First-principles data

Q: What does r²SCAN give for NiPtCuAl in #216?
A: The R(450 nm) is 52 %, the R(550 nm) is 55 %, the R(633 nm) is 53 % and the R(650 nm) is 55 %.

Task: estimate the optPBE-vdW result for Sc4SnO2Se in #187.
Answer: V/N 16.4 Å3/atom

Q: What does optB88-vdW give for PdAuNiSn2 in #156 ((10-10) biaxial strain, ε = +1%)?
A: The electronic density of states near the Fermi level (within about 0.2 eV) is 0.406 states/eV per atom, the strain energy is 1.050 meV atom⁻¹ and the avg. in-plane stress (+ = tension) is 1.047 GPa.

Q: What does r2SCAN + SOC give for Sr4Bi2O in I4mm (remark: The undoped crystal's own electrons and holes change the coefficient by 10 μV/K or more up to 10¹⁸ per cm³ at 900 K, and the second set's often at heavier doping and lower temperature too. Those values hang on the gap, and on giving electrons and holes the same relaxation time. r2SCAN usually makes a gap too narrow. HSE06 gives these bands a gap of 0.88 eV)?
A: The intrinsic conductivity per unit relaxation time (σ/τ) at T = 600 K is 0.0019 ×10¹⁸ per Ω m s and the intrinsic conductivity per unit relaxation time (σ/τ) at T = 900 K is 0.041 ×10¹⁸ per Ω m s.

Task: estimate the r²SCAN result for Y4TiRh5 in #123.
Answer: R(450 nm) 39 %, R(550 nm) 41 %, R(633 nm) 48 % and R(650 nm) 51 %

Task: estimate the r2SCAN + SOC result for In3AlF6 in Fmmm (remark: The undoped crystal's own electrons and holes change the coefficient by 10 μV/K or more up to 10¹⁸ per cm³ at 900 K, and the second set's often at heavier doping and lower temperature too. Those values hang on the gap, and on giving electrons and holes the same relaxation time. r2SCAN usually makes a gap too narrow. HSE06 gives these bands a gap of 1.75 eV).
Answer: relaxation-time-normalized electrical conductivity of the undoped crystal parallel to the a axis at 600 K 0.00015 ×10¹⁸ per Ω m s, relaxation-time-normalized electrical conductivity of the undoped crystal parallel to the a axis at 900 K 0.017 ×10¹⁸ per Ω m s, intrinsic b-axis conductivity normalised by the relaxation time τ at 600 K 2.5e-05 ×10¹⁸ per Ω m s, intrinsic b-axis conductivity normalised by the relaxation time τ at 900 K 0.0027 ×10¹⁸ per Ω m s, intrinsic electrical conductivity in the c direction divided by the relaxation time at 600 K 1.1e-05 ×10¹⁸ per Ω m s and intrinsic electrical conductivity in the c direction divided by the relaxation time at 900 K 0.0013 ×10¹⁸ per Ω m s

Q: What does HSE06 give for the RhTaO4 (001) surface in #13 (slab thickness = 10.2 Å)?
A: The average nearest-neighbor distance ⟨d_NN⟩ is 1.912 Å, the slab thickness between the outermost nuclei is 9.309 Å and the shortest interatomic contact is 1.830 Å.

Q: What does r2SCAN+D4 give for Bi2Ge2Se5 in #164?
A: The density is 6.70 g/cm3 and the decomposition energy ΔE_d (compound minus competing phases) is 44 meV atom⁻¹.

Q: What does r2SCAN+U give for Mn2SnF6 in C2/m?
A: The magnetic moment is 0.00 μ_B/atom.

Q: What does r2SCAN+rVV10 give for Rb2BaCdBr6 in #14?
A: The ΔE_hull is 57 meV atom⁻¹, the atomization energy per atom is 3.25 eV atom⁻¹ and the density is 4.12 g/cm3.

Task: estimate the r²SCAN result for La5NiZn4 in P4/mmm.
Answer: density 6.60 g/cm3

Q: What does r2SCAN+rVV10 give for amorphous La39Ti37Si24 oxide (remark: a learned potential made the glass)?
A: The Cahill-Pohl minimum thermal conductivity at 300 K is 0.92 W m-1 K-1, the Cahill minimum lattice thermal conductivity κ_min at high temperature is 1.0 W m-1 K-1, the P-wave velocity V_P is 5.20 km s⁻¹ and the transverse sound velocity v_t is 2.70 km s⁻¹.

Task: estimate the r2SCAN with HSE06 band edges result for a gadolinium-on-barium substitution in Ba2Sn in #62 (crystallographic site 4c, frac. coords. [0.15, 0.25, 0.58]) (remark: further charges may be stable; 4f levels left out).
Answer: transition level ε(+1/0) measured from the VBM 0.36 eV and donor ionization energy (+1/0) 0.01 eV

Task: estimate the r2SCAN+rVV10 result for AuNb2Te4 in #156.
Answer: lightness (L*) 72, CIELAB a* -2, CIELAB b* 6 and CIELAB chroma 6

When unstrained NiPtF6 (R-3) is measured, the volume is 12.00 Å³/atom (diffraction).
Q: What does PBEsol give for NiPtF6 in #148 ((10-10) biaxial strain, ε = +0.75%)?
A: The V/N is 12.0 Å3/atom.

Task: estimate the HSE06 + SOC result for CB electrons in Ti3B4 in #71.
Answer: absolute Seebeck coefficient S(T = 300 K) at doping level N = 1e+18 cm⁻³ 0 μV/K, absolute Seebeck coefficient S(T = 300 K) at doping level N = 1e+19 cm⁻³ 0 μV/K, absolute Seebeck coefficient S(T = 300 K) at doping level N = 1e+20 cm⁻³ 0 μV/K and absolute Seebeck coefficient S(T = 300 K) at doping level N = 1e+21 cm⁻³ -1 μV/K